v2-sregTM predicts that ordered MgS0.5Se0.5 (I4_1/amd) (at 2 GPa) has a calculated Eg (direct) of 2.672 eV.
r2SCAN+rVV10 gives C17H16O4 (P1) a DOS effective mass md* of the conduction band of 8.3 mₑ, a CB effective density of states at 300 K of 6e+20 cm^-3, a ΔE to next CB of 0.37 eV, a hole effective mass mp* of 5.2 mₑ, a hole DOS mass mdh of 7.6 mₑ and an effective density of states for holes at T = 300 K of 5.3e+20 cm^-3.
r2SCAN+rVV10 shifted to the HSE06 gap gives LuSeAt (Pmmn) a calculated absorption threshold measured from the band-gap energy of 0.61 eV, a direct absorption onset at α = 10 μm⁻¹ of 3.50 eV, a 589 nm absorption coefficient due to k-conserving transitions of 0.00 per μm and a theoretical maximum power conversion efficiency of a 0.5 μm thick solar cell from direct absorption of 2.5 %.
r²SCAN predicts that SnNi2Y (Fm-3m) has a cell volume per atom of 16.7 Å^3/atom.
r2SCAN+rVV10 with HSE06 band edges predicts that the MoSeS/MoxW1−xSe2 (x = 0.5) vdW heterojunction (remark: this method failed a lab check: barrier for holes) has a valence-band offset (bottom layer minus the top layer) of 0.831 eV.
rev-vdW-DF2 gives SnMn3 (P6_3/mmc) an elastic constant C33 of 241 GPa, an elastic constant C44 of 33.4 GPa and an elastic constant C66 of 66.5 GPa. As measured, it has a C33 of 165.3 GPa (hexagonal kagome, antiferromagnetic, single crystal, 300 K, resonant ultrasound spectroscopy), a C44 of 52 GPa (hexagonal kagome, antiferromagnetic, single crystal, 300 K, resonant ultrasound spectroscopy) and a C66 of 50.8 GPa (hexagonal kagome, antiferromagnetic, single crystal, 300 K, resonant ultrasound spectroscopy).
r2SCAN+rVV10 gives InSc2AgTe4 (Cmcm) an orbital-resolved DOS at EF for Ag 4d (eV⁻¹ per Ag atom) of 0.001, an orbital-resolved DOS at EF for Sc 3d (eV⁻¹ per Sc atom) of 0.075, an orbital-resolved DOS at EF for In 5s (eV⁻¹ per In atom) of 0.013, an orbital-resolved DOS at EF for In 5p (eV⁻¹ per In atom) of 0.005, an orbital-resolved DOS at EF for Te 5s (eV⁻¹ per Te atom) of 0.001 and an orbital-resolved DOS at EF for Te 5p (eV⁻¹ per Te atom) of 0.009.
r2SCAN+rVV10 predicts that amorphous HfO2–Al2O3–SiO2 (62.8 mol% HfO2, 16.3 mol% Al2O3, 20.9 mol% SiO2) (remark: a learned potential made the glass) has a mass density of 6.453 g/cm³, an E of 125 GPa, a ⟨CN_cation⟩ of 5.38, an average nearest-neighbor bond length of 1.969 angstrom and an energy of formation of -3.43 eV/atom.